We ran r2SCAN+rVV10 on Cs2GaAlSe4 [C2] and found that its electron mass (at 8° from the normal to the ab plane) is 0.41 m_e, its electron mass (at 8° from a) is 0.63 m_e and its electron mass (along b) is 1.3 m_e.
When Ca3La3(BO3)5 [P6_3mc] is calculated with r2SCAN, the static dielectric constant is 14.
We ran HSE06 on Cr_Nb in BaNbSbO6 [P-31c] and found that its transition level above valence band (+1/0) is 0.78 eV, its transition level below conduction band (+1/0) is 3.43 eV, its transition level above valence band (0/-1) is 1.92 eV, its transition level below conduction band (0/-1) is 2.29 eV, its transition level above valence band (-1/-2) is 3.31 eV and its transition level below conduction band (-1/-2) is 0.90 eV.
We ran SevenNet-l3i5 (machine-learned potential) on La5As4P [R-3m] and found that its shear modulus (Hill average) is 33.09 GPa, its Young's modulus (Hill average) is 85.13 GPa, its elastic constant C11 is 107.9 GPa, its elastic constant C12 is 40.10 GPa, its elastic constant C13 is 51.18 GPa and its elastic constant C33 is 97.29 GPa.
When L12 NbRh3 (311) (5.8-Å-thick slab) is calculated with PET-OMat-S (machine-learned potential), the surface energy is 2.6 J/m2.
When InSn2Te [P-3m1] is calculated with r2SCAN, the volume is 37 Å³/atom.
When BaAg2TiO4 [I222] is calculated with r2SCAN shifted to the HSE06 gap, the computed onset above band gap is 1.48 eV, the onset of direct absorption at 10 per μm is 4.42 eV, the direct absorption at 589 nm is 0.00 per μm and the efficiency of an ideal solar cell 0.5 μm thick by direct absorption is 0.8 %.
We ran r2SCAN on Y4InTe3 (201) [Cmmm] and found that its surface energy is 0.5 J/m2.
When Pb3CuO4 [Cmcm] is calculated with r2SCAN+rVV10, the volume is 20 Å³/atom.
We ran r2SCAN+rVV10 on Pb(111)/Al-terminated Ti2AlC(0001) and found that its work of separation is 1.19 J/m², its work of adhesion (at most twice the metal's surface energy) is 0.93 J/m², its contact angle is 0 degrees and its spacing is 2.67 Å.
When MoB3 (10-11) [R-3m] (top layer 2 B, then Mo, 2 B and Mo) is calculated with r2SCAN, the tensile surface stress averaged over directions is 1.4 N/m.
We ran r2SCAN on Co2PdGa3 [P4/mmm] and found that its interband ε2 (0.5 eV) is 37, its interband ε2 (0.75 eV) is 18, its interband ε2 (1 eV) is 9.8, its interband ε2 (1.25 eV) is 7.4, its interband ε2 (1.5 eV) is 8.1 and its interband ε2 (2 eV) is 11.
In experiments on LuN (Fm-3m), the smallest direct gap is 1.55 eV (optical absorption edge) and the density is 11.52 g/cm³ (X-ray density). In experiments on LuN (rock-salt, Fm-3m), the band gap is 1.55 eV. When zinc-blende LuN is calculated with HSE06, the computed least direct gap is 3.43 eV, the computed band gap with spin-orbit coupling is 3.03 eV, the density is 9.32 g/cm³ and the energy above competing phases is 291 meV/atom.
We ran r2SCAN+U on kieserite-type CoSO4·H2O and found that its field gradient Vzz (Co) is -9.06 ×10²¹ V/m², its field gradient's asymmetry (Co) is 0.93, its quadrupole coupling size (Co) is 92.0 MHz, its highest NQR line (Co) is 17.9 MHz, its field gradient Vzz (H) is 3.22 ×10²¹ V/m² and its field gradient's asymmetry (H) is 0.07.
When MgRu [P6_3/mmc] is calculated with r2SCAN, the formation energy is 0.1 eV/atom.
We ran r2SCAN+U+rVV10 shifted to the HSE06 gap on TlCrH2Cl8 [P-1] and found that its onset of direct absorption at 1 per μm is 3.49 eV, its computed onset above band gap is 0.21 eV, its onset of direct absorption at 10 per μm is 3.88 eV, its direct absorption at 589 nm is 0.00 per μm and its efficiency of an ideal solar cell 0.5 μm thick by direct absorption is 1.4 %.
When Ta2WRh [P4/mmm] is calculated with r2SCAN, the permittivity at 633 nm (ε1) is 5.4 and the permittivity at 633 nm (ε2) is 50.
When IrNi2Si4 [R-3m] is calculated with PBEsol, the volume is 13 Å³/atom.
When La6Zn4AlSi [I4/mmm] is calculated with AM05 (remark: doubtful: it includes the strain energy of another functional's geometry), the formation energy is -0.3 eV/atom.
We ran HSE06+D3(BJ) on LiSe8 [C2/m] and found that its density of states within about 0.4 eV of the Fermi level is 0.208 states/eV per atom.
When Y2C electride [R-3m] is calculated with r2SCAN+rVV10, the nearest neighbours (Y–C) is 2.48 Å.
When CsLiTeBr6 [P312] is calculated with r2SCAN+rVV10, the electron effective mass is 3.10 m_e.
We ran r2SCAN with HSE06 band edges on Mg_Sb in AuSbO3 [C2/m] (remark: further charges may be stable; The perfect crystal gains by a distortion that a defect or a carrier set off in another calculation, so it is probably unstable at 0 K, and these numbers are for the undistorted form) and found that its unpaired electrons (charge 0) is 1.
We ran r2SCAN on LaGa2 [P6/mmm] and found that its shear modulus is 57.8 GPa, its Young's modulus is 137 GPa, its Poisson ratio is 0.19, its density is 6.44 g/cm³, its hydrostatic bulk modulus is 71.9 GPa and its universal anisotropy index is 0.11.
We ran r2SCAN on AuZn2 [Pnma] and found that its wavelength (dip in reflectance) is 540 nm and its reflectance (dip in reflectance) is 58 %.
When Rb3CeAc2Se6 [C2/m] is calculated with r2SCAN+rVV10, the electrons per atom (filled shells, Ac 5f) is 0.4, the band centre from the valence band top (filled shells, Ac 5f) is -2.24 eV, the electrons per atom (filled shells, Se 4p) is 4.8 and the band centre from the valence band top (filled shells, Se 4p) is -2.43 eV.
We ran HSE06 on the (001) surface of Ca3Mn2O6 [I4/mmm] (ending in Ca over O, from the bulk band edges) and found that its surface electron affinity is 1.2 eV.
When FeSc2PuO8 [Cmmm] is calculated with r2SCAN+U, the electron mass (along b) is 44 m_e and the electron mass (along a) is 46 m_e.
We ran r2SCAN on ZrSi2O6 [P-31m] and found that its magnetic moment is 0.0 μB/atom.
When ordered LaAuSn0.5Si0.5 [P3m1] is calculated with r2SCAN, the unscreened plasma energy of free electrons is 1.80 eV, the least unscreened plasma energy over polarisations is 0.88 eV, the lowest plasmon is 12.69 eV, the sunlight absorbed by an opaque piece is 48 %, the daylight through a 10 nm film is 32 % and the width of hyperbolic range is 0.00 eV.
We ran r2SCAN+rVV10 on In2SnBi2 (113) [C2/m] (top layer SnBi, then In) and found that its surface energy is 0.5 J/m2.
We ran r2SCAN on Ca3Au4Al2 [C2/m] and found that its width of hyperbolic range is 0.00 eV and its mean interband ε2 from 800 to 2500 nm is 41.